Simulation summary

Within r²SCAN, Au$_{2}$Ag$_{3}$Mg (Cmmm) is found to have a reflectivity (450 nm) of 71 %, a reflectivity (550 nm) of 80 %, a reflectivity (633 nm) of 88 % and a reflectivity (650 nm) of 88 %.
Within r²SCAN, GaInAu (F$\bar{4}$3m) is found to have a formation energy per atom of -0.23 eV atom⁻¹.
OsGdRa$_{2}$O$_{6}$ (Fm$\bar{3}$m) was studied in r²SCAN, where its energy above the ground-state hull equals 0.0 meV atom⁻¹, its cohesion energy equals 5.88 eV atom⁻¹, its D$_{calc}$ equals 9.63 g/cm³ and its E$_{form}$ (SOC) equals -2.664 eV atom⁻¹.
IrPdCs$_{2}$O$_{4}$ (Amm2) was studied in HSE06, where its calculated minimum direct band gap equals 2.60 eV.
Mg2CoSi2 (C2/m) was studied in r²SCAN, where its stiffness matrix element C$_{46}$ equals 0.5 GPa.
Within r²SCAN, PtY$_{2}$Ge (Amm2) is found to have a V/N of 22.7 Å3/atom.
HgSr$_{2}$O$_{2}$Cl$_{2}$ (C2/m) (under biaxial strain of +0.5% in the (001) plane) was studied in HSE06+BSE, where its lowest direct exciton binding energy equals 1.405 eV, its energy of the first bright exciton equals 4.577 eV and its BSE refractive index at 589 nm equals 1.973.
Within r2SCAN+D3(BJ), the (100) surface of HfSi$_{2}$C$_{3}$ (Imm2) (thickness t = 9.6 Å) is found to have a surface electron affinity (EA) of 3.22 eV.
Within HSE06 + SOC, n-type carriers in C$_{4}$H$_{6}$N$_{11}$NaO$_{2}$ (C2/c) is found to have a S at carrier concentration 1e+18 cm⁻³ and T = 300 K of -693 μV K⁻¹, a S at carrier concentration 1e+19 cm⁻³ and T = 300 K of -494 μV K⁻¹, a S at carrier concentration 1e+20 cm⁻³ and T = 300 K of -297 μV K⁻¹ and a S at carrier concentration 1e+21 cm⁻³ and T = 300 K of -112 μV K⁻¹.
Within r2SCAN shifted to the HSE06 gap, RbO3 (P21) is found to have a direct absorption edge (α = 1 μm⁻¹) of 3.40 eV, a calculated E$_{onset}$ − E$_{g}$ of 0.17 eV, a direct absorption edge (α = 10 μm⁻¹) of 3.42 eV, a direct-transition absorption coefficient α(589 nm) of 0.00 per μm and an ideal solar conversion efficiency of a 0.5 micron thick PV cell without phonon-assisted absorption of 0.6 %.
Experiment gives Ni3V2O8 (Cmce) a bulk modulus of 143 GPa (powder, high-pressure X-ray diffraction to 7.6 GPa). kagome-staircase nickel orthovanadate was studied in PBE, where its incompressibility equals 131 GPa.
Ta$_{2}$NiF$_{12}$ (P$\bar{1}$) was studied in r2SCAN+U+rVV10, where its magnetic moment equals 0.13 μ_B/atom.
Within r²SCAN, CdPrSbO (P4/nmm) is found to have a fixed-lattice dE_CBM/dT at 300 K of -0.23 meV/K, a zero-point renormalization of the conduction band minimum at fixed lattice parameters of -45 meV and a CB edge energy shift ΔE$_{c}$ at 300 K excluding lattice expansion of -98 meV.
Within r2SCAN with HSE06 band edges, the H interstitial in ZrRhNaO$_{4}$ (Imma) is found to have a (+1/0) donor level above the valence band of 1.94 eV, a donor ionization energy (+1/0) of 1.14 eV, an acceptor ionization energy (0/−1) of 2.04 eV and a (0/−1) acceptor level below the conduction band of 1.04 eV.
Within r²SCAN, UBaTeO$_{6}$ (P$\bar{3}$1c) is found to have a formation energy per atom of -2.51 eV atom⁻¹.
PmCaCsCl$_{6}$ (P$\bar{3}$1c) was studied in r2SCAN+rVV10, where its electron effective mass in the ab plane equals 7.8 m_e and its electron effective mass m$_{e}$* along the c direction equals 28 m_e.
GdFrPo$_{2}$ (R$\bar{3}$m) was studied in r2SCAN+rVV10 shifted to the HSE06 gap, where its n$_{o}$(589 nm) equals 3.37 and its refractive index n in the crystallographic c direction at λ = 589 nm equals 3.09.
Within r2SCAN + SOC, Al$_{2}$Rb$_{2}$P$_{2}$S$_{9}$ (Pmn2$_{1}$) is found to have a spin-orbit-induced spin splitting in the valence band of 4 meV and a spin splitting Δ$_{CB}$ of 1 meV.
Within r²SCAN, Nb$_{4}$Ba$_{4}$O$_{11}$ (P4/mmm) (remark: metallic, and in good metals electrons carry most of the heat) is found to have a Pugh's ductility index (B/G) of 1.82, a P-wave velocity V$_{P}$ of 6.51 km/s, a transverse acoustic velocity of 3.66 km/s, an average speed of sound of 4.08 km/s, a Θ$_{D}$ of 498 K and a minimum phonon thermal conductivity of 1.3 W/m·K.
Within r²SCAN, KInGe2O6 (C2/c) is found to have an energy above the ground-state hull of 0.0 meV atom⁻¹, a cohesion energy of 4.72 eV atom⁻¹ and a D$_{calc}$ of 4.89 g/cm³.
Within r²SCAN, Y4Rh3Zn (Pmmm) is found to have a shear elastic modulus of 41.1 GPa, an E-modulus of 109 GPa, a ν of 0.32, a D$_{calc}$ of 7.39 g/cm³, a bulk modulus −V(∂P/∂V) of 101 GPa and a universal elastic anisotropy index of 0.03.
Ni$_{2}$ZnRb$_{3}$F$_{9}$ (P$\bar{3}$m1) was studied in r2SCAN+U, where its Pugh's ductility index (B/G) equals 1.89, its P-wave velocity V$_{P}$ equals 5.41 km/s, its transverse acoustic velocity equals 3.01 km/s, its average speed of sound equals 3.35 km/s, its Θ$_{D}$ equals 418 K and its minimum phonon thermal conductivity equals 1.1 W/m·K.
AlBe$_{2}$CN (R3m) was studied in HSE06, where its calculated bandgap energy equals 2.20 eV.
Ga$_{4}$RhNi$_{3}$Y$_{2}$ (P$\bar{4}$m2) was studied in r²SCAN, where its spectral extent of optical hyperbolicity equals 0.00 eV and its average imaginary part of the interband relative permittivity (800–2500 nm) equals 36.